First-principles data

We ran hybrid DFT (HSE06) on Cu₂F₉K₃Mg (space group Cmcm) and found that its calculated band-gap energy is 4.23 eV. When rock-salt CrN (space group Fm-3m) is calculated with B3LYP, the spin moment of chromium is 2.44 μ_B. In experiments on CrN (Fm-3m), the ordered moment is 2.4 μB (for Cr, in the orthorhombic phase below the Néel point, by neutron diffraction). When Al2Te3 (space group R-3c) is calculated with r²SCAN+rVV10, the theoretical density is 5.43 g/cm³, the ΔE vs. competing phases is 97 meV atom⁻¹ and the cohesive energy of the solid is 3.43 eV per atom. When Al2Te3 (phase not stated) is measured, the density is 4.5 g/cm³ (300 K) and the cohesive energy is 3.36 eV per atom (heats of formation). We ran DD-RSH-CAM on an oxygen vacancy (V_O) in hafnium oxide (space group Pca2₁) (site 4a at 0.13 0.43 0.36) and found that its charge-state transition level (1+/2+) referenced to the VBM is 4.36 eV, its charge-state transition level (1+/2+) under the CBM is 2.83 eV, its charge-state transition level (0/1+) referenced to the VBM is 4.85 eV and its charge-state transition level (0/1+) under the CBM is 2.33 eV. We ran DFT (r2SCAN) on the (011̄2) surface plane of F₆NiPt (space group R3̄) and found that its surface energy σ is 0.52 J m-2. When RaMnF6 (space group R-3m) is calculated with r²SCAN+U, the distance to the convex hull is 0.0 meV atom⁻¹, the theoretical density is 5.62 g/cm³ and the formation energy with SOC is -3.272 eV per atom. When HfNbRh₆ (space group P6̄m2) is calculated with DFT (r2SCAN), the atomic volume is 14.8 Å³/atom. When CoO₅Ra₃ (space group I4/mcm) is calculated with r²SCAN+U, the electron effective mass m* is 4.00 mₑ. We ran DFT (r2SCAN) on antimony pentoxide (space group C2/c) and found that its ΔE_f is -1.40 eV per atom. When Sb2O5 (C2/c) is measured, the formation enthalpy is -230 kcal/mol (291 K). When Al₂CoSc (space group Cmcm) is calculated with DFT (r2SCAN), the elastic modulus c44 is 71.9 GPa, the elastic modulus c55 is 111 GPa and the elastic modulus c66 is 49.6 GPa. When NiSbS (space group Pmn21) is calculated with DFT (r2SCAN), the elastic modulus c11 is 147 GPa, the elastic modulus c12 is 65.7 GPa, the elastic modulus c13 is 58.5 GPa, the elastic modulus c22 is 159 GPa, the elastic modulus c23 is 60.6 GPa and the elastic modulus c33 is 170 GPa. We ran r²SCAN with HSE06 band edges on potassium replacing barium (K_Ba) in BaCl₂·H₂O (space group Pnma) (remark: further charges may be stable) and found that its charge-state transition level (1-/0) referenced to the VBM is 1.59 eV and its charge-state transition level (1-/0) under the CBM is 5.03 eV. When Al on Si's site in orthorhombic SiS2 (space group Ibam) is calculated with r²SCAN+rVV10 with HSE06 band edges, the charge-state transition level (1-/0) referenced to the VBM is 1.00 eV and the charge-state transition level (1-/0) under the CBM is 2.84 eV. We ran DFT (r2SCAN) on AlBa₂F₁₁Sn₂ (space group P3₂) and found that its calculated smallest direct band-gap energy E_g,dir is 4.74 eV and its calculated band gap with SOC is 4.70 eV. When V3Si2 (space group P4/mbm) is calculated with PET-MAD-S 1.6 (machine-learned potential), the K_0 is 177 GPa. We ran MACE-MPA-0 (machine-learned potential) on CoFeNi₂ (space group P4/mmm) (+1% biaxial strain in the (001) plane) and found that its lowest zone-center optical phonon frequency (negative if imaginary) is 179.2 cm⁻¹. When Cr₅MoP₄Zr (space group Amm2) is calculated with SevenNet-l3i5 (machine-learned potential), the θ_D^el is 427.5 K. We ran DFT (r2SCAN) on KZnBe3F9 (space group P-6c2) and found that its maximum thickness-shear-mode (TSM) coupling coefficient k² is 0.4 %, its maximum clamped-film piezoelectric constant e_31,f is 0.09 C/m2 and its maximum piezoelectric energy-harvesting figure of merit (FOM) is 0.2 GPa. We ran r²SCAN+rVV10 on C₁₆H₁₄K₂N₆O₅ (space group C2) and found that its electron effective mass along a is 3.2 mₑ and its effective electron mass in the b direction is 3.6 mₑ. When InNi₂SbZr₂ (space group I4̄2d) is calculated with r²SCAN + spin-orbit coupling (remark: The undoped crystal's own electrons and holes change the coefficient by 10 μV/K or more up to 10¹⁹ per cm³ at 600 K and up to 10²⁰ at 900 K, and the second set's often at heavier doping and lower temperature too. Those values, of which some even have their sign reversed, hang on the gap, and on giving electrons and holes the same relaxation time. HSE06 gives these bands a gap of 0.58 eV), the σ_aa/τ at zero doping and T = 300 K is 7.7e-05 ×10¹⁸ per Ω m s, the σ_aa/τ at zero doping and T = 600 K is 0.070 ×10¹⁸ per Ω m s, the σ_aa/τ at zero doping and T = 900 K is 0.82 ×10¹⁸ per Ω m s, the c-axis electrical conductivity per relaxation time σ/τ of the undoped material at 300 K is 6.6e-05 ×10¹⁸ per Ω m s, the c-axis electrical conductivity per relaxation time σ/τ of the undoped material at 600 K is 0.061 ×10¹⁸ per Ω m s and the c-axis electrical conductivity per relaxation time σ/τ of the undoped material at 900 K is 0.72 ×10¹⁸ per Ω m s. When the (001) surface plane of C₅H₃ClCuNS (space group P2₁/c) (terminated by H over H, C (out of CH), C (out of CN), Cl (out of CSCl), C, C, CS (out of CSCl), N (out of CN), H (out of CH), Cu and H, from the bulk band edges) is calculated with r²SCAN+rVV10, the conduction band minimum below the vacuum level is 3.02 eV. When CoCu₂Ni (space group R3m) is calculated with DFT (r2SCAN), the 3d-projected local density of states at the Fermi level per eV per cobalt atom is 0.77, the 3d-projected local density of states at the Fermi level per eV per nickel atom is 0.88 and the 3d-projected local density of states at the Fermi level per eV per copper atom is 0.10. When a neutral Sb vacancy in YNi4Sb2 (space group P42/mnm) (28-atom cell) is calculated with hybrid DFT (HSE06), the DOS near E_F (about ±0.4 eV) is 0.491 states/eV per atom. When As₂Cs₂GaK (space group Ibam) is calculated with DFT (r2SCAN), the r2SCAN gap without SOC is 1.19 eV. We ran DFT (r2SCAN) on In₄La₃Sr (space group P4/mmm) and found that its K_0 is 46 GPa. When GaGeLiO₄ (space group I4̄) is calculated with DFT (r2SCAN), the atomic volume is 12.4 Å³/atom. Experimentally, GaGeLiO4 (R-3) has a volume of 12.41 Å³/atom (diffraction). We ran r²SCAN + spin-orbit coupling on free carriers (electrons) in ordered CuIn₀.₅Al₀.₅Se₁.₅S₀.₅ (space group P1) (remark: The undoped crystal's own electrons and holes change the coefficient by 10 μV/K or more up to 10¹⁸ per cm³ at 900 K, and the second set's often at heavier doping and lower temperature too. Those values hang on the gap, and on giving electrons and holes the same relaxation time. r2SCAN usually makes a gap too narrow. HSE06 gives these bands a gap of 1.55 eV) and found that its maximum PF/τ at 300 K is 1.4 ×10¹⁰ W/(m K² s), its maximum PF/τ at 600 K is 3.8 ×10¹⁰ W/(m K² s) and its maximum PF/τ at 900 K is 7.6 ×10¹⁰ W/(m K² s). We ran DFT (r2SCAN) on Ag₃Ba₃CaPd₃Sr₂ (space group C2) (+2% biaxial strain in the (100) plane, other dimensions held) and found that its average nearest-neighbor distance is 3.072 Å, its shortest Ca–neighbor distance in the first coordination shell is 3.159 Å and its maximum distance from Ca to its first-shell neighbors is 3.665 Å. We ran DFT (r2SCAN) on Hf3Nb2AlSn3 (space group P63/mcm) and found that its net magnetization is 0.00 μ_B/atom. When holes in AsIrP (space group P2₁/c) is calculated with r²SCAN + spin-orbit coupling (remark: The undoped crystal's own electrons and holes change the coefficient by 10 μV/K or more up to 10¹⁸ per cm³ at 900 K, and the second set's often at heavier doping and lower temperature too. Those values hang on the gap, and on giving electrons and holes the same relaxation time. r2SCAN usually makes a gap too narrow. HSE06 gives these bands a gap of 1.30 eV), the Seebeck coefficient (1e+18 cm⁻³ doping, 600 K) is 578 μV/K, the Seebeck coefficient (1e+19 cm⁻³ doping, 600 K) is 382 μV/K, the Seebeck coefficient (1e+20 cm⁻³ doping, 600 K) is 208 μV/K and the Seebeck coefficient (1e+21 cm⁻³ doping, 600 K) is 103 μV/K. When AgCuZn (space group C2/m) is calculated with DFT (r2SCAN), the n(Cu 3d) per atom summed over filled states is 9.8, the E_F-referenced center of mass of the occupied Cu 3d partial DOS is -2.98 eV, the n(Ag 4d) per atom summed over filled states is 9.9, the E_F-referenced center of mass of the occupied Ag 4d partial DOS is -5.35 eV, the n(Zn 3d) per atom summed over filled states is 10 and the E_F-referenced center of mass of the occupied Zn 3d partial DOS is -7.74 eV. We ran DFT (r2SCAN) on Ca3ZnN (space group Pm-3m) and found that its calculated smallest direct band-gap energy E_g,dir is 0.57 eV.